Simulation summary

PdNiSi₄ [R3̄m, #166]; PET-OMat-S (machine-learned potential); modulus of rigidity (Hill average) 32.07 GPa; isotropic Young's modulus in the Voigt–Reuss–Hill (VRH) scheme 89.01 GPa; elastic constant C11 184.7 GPa; elastic constant C12 113.6 GPa; elastic constant C13 104.2 GPa; elastic constant C33 178.1 GPa
Hf₂TiC₃ [I4/mmm, #139]; SevenNet-0 (machine-learned potential); modulus of rigidity (Hill average) 151.1 GPa; isotropic Young's modulus in the Voigt–Reuss–Hill (VRH) scheme 380.1 GPa; elastic constant C11 455.6 GPa; elastic constant C12 213.4 GPa; elastic constant C13 119.8 GPa; elastic constant C33 541.4 GPa
PdPt₃ [Pm3̄m, #221]; DFT-PBE; modulus of rigidity (Hill average) 65.19 GPa; isotropic Young's modulus in the Voigt–Reuss–Hill (VRH) scheme 178.8 GPa; maximum zone-centre phonon frequency ω_max of the modelled cell 199.7 1/cm; ΔH_mix from the Fm3̄m end members Pd and Pt -16.27 meV per atom; ν_VRH 0.371; longitudinal wave velocity of the polycrystalline aggregate 4.152 km s⁻¹
PtAuCu6 [Fm-3m]; PET-OMAD-S (machine-learned potential); modulus of rigidity (Hill average) 57.11 GPa; isotropic Young's modulus in the Voigt–Reuss–Hill (VRH) scheme 154.2 GPa; maximum zone-centre phonon frequency ω_max of the modelled cell 242.4 1/cm; enthalpy of mixing ΔH_mix from the Pm3̄m end members AuCu₃ and PtCu₃ -9.939 meV per atom; ν_VRH 0.350; longitudinal wave velocity of the polycrystalline aggregate 4.399 km s⁻¹
ZrHf₂C₃ [Immm, #71]; PET-OMAD-S (machine-learned potential); modulus of rigidity (Hill average) 151.7 GPa; isotropic Young's modulus in the Voigt–Reuss–Hill (VRH) scheme 371.1 GPa; ν_VRH 0.223; longitudinal wave velocity of the polycrystalline aggregate 6.278 km s⁻¹; v_t (polycrystal) 3.747 km s⁻¹; Θ_D (elastic) 533.4 K
ScAu₂Al [Fm3̄m, #225]; PET-OMAD-S (machine-learned potential); modulus of rigidity (Hill average) 25.82 GPa; isotropic Young's modulus in the Voigt–Reuss–Hill (VRH) scheme 72.22 GPa; elastic constant C11 139.9 GPa; elastic constant C12 107.7 GPa; elastic constant C44 35.44 GPa; ν_VRH 0.398
BN [P6̄m2, #187], started as P-6m2; rev-vdW-DF2; modulus of rigidity (Hill average) 95.12 GPa; isotropic Young's modulus in the Voigt–Reuss–Hill (VRH) scheme 232.2 GPa; E − E_ZB 2.55 meV per atom; ν_VRH 0.221 [experiment: BN (cubic, F-43m): shear modulus 409 GPa (isotropic average), Poisson's ratio 0.12; BN (α, P63/mmc): Young's modulus 84.83 GPa (ceramic, 298 K, hot-pressed, parallel to pressing direction)]
rock salt SnTe [Fm3̄m, #225], at 6 GPa; DFT-PBEsol; modulus of rigidity (Hill average) 36.38 GPa; isotropic Young's modulus in the Voigt–Reuss–Hill (VRH) scheme 93.65 GPa; elastic constant C11 204.9 GPa; elastic constant C12 7.43 GPa; elastic constant C44 15.79 GPa; ν_VRH 0.287 [experiment: SnTe (Fm-3m) at ambient pressure: shear modulus 20.8 GPa (isotropic average of measured elastic constants), Young's modulus 51.2 GPa (ultrasonic pulse echo), C12 2.1 GPa (298 K), C44 9.69 GPa (298 K), Poisson's ratio 0.267 (isotropic average of measured elastic constants); SnTe (cubic, Fm-3m) at ambient pressure: C11 109.3 GPa (293 K)]
Al₂NP [R3m, #160]; DFT-PBEsol; modulus of rigidity (Hill average) 53.83 GPa; isotropic Young's modulus in the Voigt–Reuss–Hill (VRH) scheme 139.3 GPa; elastic constant C11 180.3 GPa; elastic constant C12 63.34 GPa; elastic constant C13 68.59 GPa; elastic constant C33 272.0 GPa
w-InN, -1% uniaxial strain along [0001]; DFT-PBEsol; modulus of rigidity (Hill average) 53.32 GPa; isotropic Young's modulus in the Voigt–Reuss–Hill (VRH) scheme 141.6 GPa; elastic constant C11 216.4 GPa; elastic constant C12 109.4 GPa; elastic constant C13 92.62 GPa; elastic constant C33 214.7 GPa [experiment: InN (P63mc): C11 225 GPa (film, grazing-incidence inelastic x-ray scattering), C13 108 GPa (film, grazing-incidence inelastic x-ray scattering), C33 265 GPa (film, grazing-incidence inelastic x-ray scattering); unstrained InN (P63mc): C12 104 GPa (298 K)]
ZrGeC₂ [R3m, #160]; DFT-PBEsol; modulus of rigidity (Hill average) 41.84 GPa; isotropic Young's modulus in the Voigt–Reuss–Hill (VRH) scheme 114.9 GPa; elastic constant C11 261.5 GPa; elastic constant C12 86.32 GPa; elastic constant C13 87.47 GPa
cubic BaF₂, at 8 GPa; PET-OMAD-S (machine-learned potential); modulus of rigidity (Hill average) 18.84 GPa; isotropic Young's modulus in the Voigt–Reuss–Hill (VRH) scheme 53.07 GPa; elastic constant C11 119.1 GPa; elastic constant C12 85.65 GPa; elastic constant C44 20.39 GPa; ν_VRH 0.409 [experiment: BaF2 (Fm-3m) at ambient pressure: shear modulus 25.5 GPa (298 K, Hill average of single-crystal elastic constants, ultrasonic), C11 89.1 GPa (single crystal, 300 K, adiabatic); BaF2 (cubic, Fm-3m) at ambient pressure: Young's modulus 65 GPa (293 K, polycrystal average from single-crystal data), C44 25.51 GPa (single crystal, 293 K), Poisson's ratio 0.31 (293 K, polycrystal average from single-crystal data); BaF2 (fluorite, Fm-3m) at ambient pressure: C12 40.3 GPa (single crystal)]